Researchers measured Tl2CdSnSe4 (I-42m, Z = 2, polycrystal, powder X-ray diffraction) and found that its cell volume is 444.3 Å³, or 27.77 Å³ per atom.

When SiPb2S4 (P21/c, Z = 4, diffraction) is measured, the cell volume is 684.2 Å³, or 24.43 Å³ per atom.

When GaP (sphalerite, F-43m, 8 atoms per cell) is measured, the cell volume is 161.4 Å³, or 20.18 Å³ per atom.

When Pr (cubic close packed, Fm-3m, 4 atoms per cell, 298 K, admixed with hexagonal form) is measured, the cell volume is 137.5 Å³, or 34.37 Å³ per atom.

Researchers measured Ag3Sb (Pmmn, 8 atoms per cell, diffraction) and found that its cell volume is 152.2 Å³, or 19.03 Å³ per atom.

Researchers measured Zr5AlSn3 (P63/mcm, 18 atoms per cell) and found that its cell volume is 380.9 Å³, or 21.16 Å³ per atom.

When HoRh2 (Fd-3m, 24 atoms per cell, diffraction) is measured, the cell volume is 409.3 Å³, or 17.06 Å³ per atom.

When PbTe (rock-salt, Fm-3m, 8 atoms per cell) is measured, the cell volume is 267 Å³, or 33.37 Å³ per atom.

When Mg5Hg3 (D8_8 type, P63/mcm, 16 atoms per cell) is measured, the cell volume is 350.4 Å³, or 21.90 Å³ per atom.

When La3Sn7 (Cmmm, Z = 2, 293 K, diffraction) is measured, the cell volume is 563 Å³, or 28.15 Å³ per atom.

Researchers measured GdMg (CsCl type, Pm-3m, Z = 1, 298 K) and found that its cell volume is 55.92 Å³, or 27.96 Å³ per atom.

Researchers measured BaCd11 (tetragonal, I41/amd, 48 atoms per cell) and found that its cell volume is 1122 Å³, or 23.38 Å³ per atom.

Researchers measured CdI2 (P3m1, 36 atoms per cell, diffraction) and found that its cell volume is 1277 Å³, or 35.47 Å³ per atom.

Researchers measured Cs2SnCl6 (Fm-3m, 36 atoms per cell) and found that its cell volume is 1119 Å³, or 31.08 Å³ per atom.

When Na2O2 (hexagonal, P-62m, 12 atoms per cell) is measured, the cell volume is 149.8 Å³, or 12.48 Å³ per atom.

When YVO3 (orthorhombic distorted perovskite (GdFeO3 type), Pnma, 20 atoms per cell, 295 K, Pbnm setting, neutron powder diffraction) is measured, the cell volume is 224.1 Å³, or 11.21 Å³ per atom.